PET-OMat-S (machine-learned potential) run on Ge5Si3 (R3m), Si-site B (site 1 of 3), 1 of 12 replaced finished: substitution energy = 0.87 eV
DFT (r2SCAN) run on tantalum phosphide TaP (P-6m2) (remark: doubtful) finished: resistivity at 300 K = 19.7 μΩ cm [observed: TaP (I41md): resistivity 77.98 μΩ cm (single crystal, in the basal plane, 300 K, dc transport in a PPMS)]
hybrid DFT (HSE06) run on NaSbS2 (Pc) finished: calculated least direct gap = 1.56 eV, density = 3.43 g/cm³ [observed: NaSbS2 (alloy, Fm-3m): smallest direct gap 2.0 eV (film, optical absorption); NaSbS2 (β, NaCl type, high-temperature modification, Fm-3m): density 3.6 g/cm³ (X-ray density)]
DFT (r2SCAN) run on intermetallic LiNi2Ga (Fm-3m), (110) surface, spin polarization neglected finished: work function = 4.12 eV
DD-RSH-CAM with spin-orbit coupling run on barium lutetium niobium oxide Ba2LuNbO6 (I4/m) finished: calculated band gap = 5.64 eV
hybrid DFT (HSE06) run on lithium neptunium oxide LiNpO4 (R-3m) finished: calculated band gap = 2.64 eV
DFT (r2SCAN) run on intermetallic HfNi2Al5 (I4/mmm) finished: shear modulus = 94.4 GPa, Young's modulus = 230 GPa
DFT (PBE) run on magnesium zinc oxide MgZnO2 (R-3m) finished: lowest optical phonon at the zone centre (negative if imaginary) = 151.2 cm⁻¹, mean electronic relative permittivity = 4.066
r2SCAN+rVV10 run on cesium magnesium scandium selenide CsMgScSe3 (Cmcm) finished: density = 4.22 g/cm³, energy above competing phases = 28 meV/atom, cohesive energy = 4.21 eV/atom
DFT (PBE) run on minrecordite CaZnC2O6 finished: electron effective mass = 1.00 m_e
DFT (PBEsol) run on GaAl2PSb2 (Cm) (remark: without LO-TO splitting) finished: highest zone-center phonon = 405 cm-1
DFT (PBEsol) run on molybdenum nitride MoN (I4/mmm) finished: calculated band gap = 0.00 eV [observed: MoN (P63mc): band gap 0 eV (a metal, no gap)]
DFT (PBEsol) run on L12 ScIn3 finished: density = 7.319 g/cm³, mean distance to the nearest neighbour = 3.149 Å, lattice constant a = 4.454 Å, mean distance from the In site to its 12 nearest neighbours = 3.149 Å [observed: a = 4.477 Å (Cu3Au type)]
r2SCAN+rVV10 run on cesium lanthanum gold antimonide CsLaAuSb (R3m) finished: density = 6.05 g/cm³, cohesive energy = 3.60 eV/atom
DFT (PBEsol) run on rock salt CaS (Fm-3m), +2.4% strain along the [001] axis, no transverse cell relaxation finished: mean distance to the nearest neighbour = 2.816 Å, shortest distance from Ca to its first shell of neighbours = 2.816 Å, longest distance from Ca to its first shell of neighbours = 2.883 Å
r2SCAN, of the electrons alone, at long wavelengths run on lutetium aluminum fluoride Lu3Al2F15 (P2/c) finished: refractive index = 1.384, birefringence = 0.012
r2SCAN+rVV10 run on LaO(ClO2) (Pcca) finished: volume = 15.5 Å³/atom
HSE06@PBE run on gallium aluminum antimonide Ga3AlSb4 (Pmm2) (remark: doubtful: the step to a band edge, which was taken from another method's bands, may not hold here) finished: calculated smallest direct gap = 0.969 eV
SCAN run on intermetallic TiAl2 (Cmmm) finished: density of states within about 0.2 eV of the Fermi level = 0.399 states/eV per atom
vdW-DF-cx run on Tl4(OH)Cl3 (R3m) finished: density = 6.25 g/cm³
r2SCAN+U run on NaLaCrRuO6 (P21) finished: formation energy = -2.35 eV/atom
r2SCAN+U, scaled to measurement run on CaZnOS (P63mc) finished: energy of Mn²⁺'s emission from r2SCAN+U = 2.07 eV
WC run on LaRh2B2C (I4/mmm), keeping the LaNi2B2C lattice finished: density of states within about 0.2 eV of the Fermi level = 0.345 states/eV per atom
GW (G0W0 from PBE) run on cesium bromide CsBr (Fm-3m), keeping the CsI lattice finished: calculated smallest direct gap = 6.682 eV [observed: unstrained CsBr (Pm-3m): band gap 7.3 eV]